crystal; symmetry; system; method; remark; result
Mg2Si2AsP3; C2; Si on Mg's site; r2SCAN with HSE06 band edges; -; "no. of unpaired e⁻ (charge +2) 0.00; no. of unpaired e⁻ (charge +1) 1; no. of unpaired e⁻ (charge 0) 0.00"
trigonal InRhSbO6; P-31c, #163; -; r2SCAN; -; "abs(C_Q) for O 6.55 MHz; highest-frequency O NQR line 1.96 MHz"
trigonal Sc6Ti3C7; P-31m, #162; -; r2SCAN; the magnetic order is undecided; net magnetic moment μ 0.1 Bohr magnetons per atom
CePtGe2; Immm; -; r2SCAN; -; Fermi-level DOS including spin-orbit effects 0.55 per eV per atom
ZrO2; P42/nmc; Ru on Zr's site; DD-RSH-CAM; further charges may be stable; "mean energy of the phonons coupled to electron capture by a center of charge 0 68 meV; peak photon energy emitted if electron capture by the 0 charge state is radiative 2.12 eV"
Mn4Se3S2; C2/m; -; r2SCAN; -; stiffness coefficient c46 1.5 GPa
monoclinic CaSn5Se6; C2/m, #12; -; r2SCAN+rVV10; -; "shear modulus G 30.8 GPa; Young's modulus E 77.7 GPa; lateral contraction ratio ν 0.26; calculated density 5.69 g cm⁻³; bulk modulus 54.4 GPa; elastic anisotropy (universal index) 2.1"
monoclinic La2FeN3; C2/c, #15; -; r2SCAN shifted to the HSE06 gap; -; "refractive index n_b at 589 nm 3.92; refractive index at 589 nm at 41° to the c axis 4.00; n (λ = 589 nm, E at 38° to a) 4.13"
GaAl(BO3)2; R-3; at 300 K; r2SCAN; -; "a-axis phonon thermal conductivity κ_ph 22 W/m-K; κ_L along b 22 W/m-K; LTC along the c-axis 20 W/m-K"
RbGdSi(CN2)4; I-4; -; an estimate of Ce³⁺'s light (PBEsol ΔSCF and a learned potential's force constants, scaled to measurement); -; predicted energy of the 5d–4f luminescence of Ce³⁺ 3.03 eV
orthorhombic HfMoSi; Pnma, #62; -; r2SCAN; without LO-TO splitting; highest Γ-point phonon frequency 417 cm^-1
rhombohedral BaTiF6; R-3m, #166; -; r2SCAN; -; "shear modulus G 26.9 GPa; Young's modulus E 69.9 GPa; lateral contraction ratio ν 0.30; calculated density 4.34 g cm⁻³; bulk modulus 58.7 GPa; elastic anisotropy (universal index) 0.65"
fluorite-type PtIn2; -; -; r2SCAN; -; "electron–phonon coupling constant λ 0.34; share of the total EPC constant due to the three lowest-frequency phonon branches 49 %; critical temperature for superconductivity 0.00 K; anisotropic superconducting transition temperature 0.00 K; γ (with electron-phonon mass enhancement) 3.5 mJ/(K² mol of formula units); DOS at E_F summed over both spin channels 0.37 per eV per atom"
monoclinic RbTl3Np2Se6; C2/m, #12; -; r2SCAN+rVV10; -; maximum spin moment within an atomic sphere 3.05 μ_B
ZnIn8; I4/mmm; -; PET-OMAD-S (machine-learned potential); -; enthalpy of formation 0.0 eV atom⁻¹
PtCuZn3; C2/c; -; r2SCAN; -; "plasma frequency ω_p 6.84 eV; rms Fermi velocity ⟨v_F²⟩^(1/2) 9.16 ×10⁵ m/s; λ × ρ_0 10.4 ×10⁻¹⁶ Ω m²; lowest plasma frequency ω_p 6.24 eV; max. plasma freq. 7.56 eV; resistivity–mean free path product along the best axis 8.65 ×10⁻¹⁶ Ω m²"